DFT results

crystal	space group	system	functional	result	experiment
CsLiSnSe2	C2/m	-	r2SCAN + SOC	energy separation of the spin-split valence bands 0.00 meV; valence-band spin-splitting coefficient α 0.00 eV Å; CB spin splitting 0.00 meV; linear spin-splitting coefficient of the conduction band 0.00 eV Å	-
Ca3Zn2Ga	P-3m1, trigonal	+1% biaxial strain in the (10-10) plane	MACE-MPA-0 (machine-learned potential)	E_strained − E_unstrained 1.093 meV/atom; average of the two in-plane principal stresses (tension taken as positive) 0.692 GPa	-
Na2Cr2O7·2H2O	P21	-	HSE06	theoretical E_g (direct) 4.30 eV; theoretical SOC-corrected band gap 4.30 eV	-
Ti2VSe4	C2/m, monoclinic	-	r²SCAN	shortest Ti–Se distance 2.53 Å; shortest V–Se distance 2.58 Å	-
InCrI6	C2	-	HSE06	theoretical band gap 2.08 eV	-
Sn2O(C4O4)·H2O	C2/m	-	r2SCAN + SOC	r²SCAN bandgap including SOC 2.33 eV	-
CaNi2RuO6	R3	neutral He interstitial, 40-atom cell, from the pure elements	r2SCAN+rVV10	formation energy 1.14 eV	-
La4AgGa12	Im-3m, cubic	-	r²SCAN	ħω_p (intraband, unscreened) 4.02 eV; lowest plasmon frequency 13.28 eV; plasmonic FOM (−Re ε/Im ε) at 633 nm 0.28; solar absorptance α_s (opaque) 31 %; fraction of daylight transmitted by a 10-nm-thick film 15 %; mean imaginary dielectric constant ε₂ due to interband transitions at wavelengths of 800 to 2500 nm 58	-
K2PaNpO6	Fm-3m, cubic	-	r2SCAN shifted to the HSE06 gap	energy at which direct absorption first reaches 10 per micrometre 4.60 eV; linear absorption coefficient (direct transitions, 589 nm) 0.00 per μm; ideal solar cell efficiency for a 0.5 μm thick absorber with direct absorption only 3.6 %	-
HfSiO4	I41/amd	interstitial H next to interstitial H	PBE0	pairing energy (isolated defects minus complex) for H_i^• + H_i^• ⇌ (H_i–H_i)^•• -0.25 eV; pairing energy (isolated defects minus complex) for H_i′ + H_i^• ⇌ (H_i–H_i)^× 1.55 eV; pairing energy (isolated defects minus complex) for H_i′ + H_i′ ⇌ (H_i–H_i)′′ 0.03 eV	-
KNaNdTaO5	P4/nmm, tetragonal	-	r²SCAN	K/μ 2.04; longitudinal sound velocity 4.92 km/s; shear wave velocity 2.68 km/s; Debye velocity 2.99 km/s; Debye characteristic temperature 360 K; amorphous limit of the lattice thermal conductivity 0.94 W m⁻¹ K⁻¹	-
rock-salt ScN	Fm-3m	-	r²SCAN	atomic volume 11.4 Å³/atom	volume 11.46 Å³/atom (diffraction)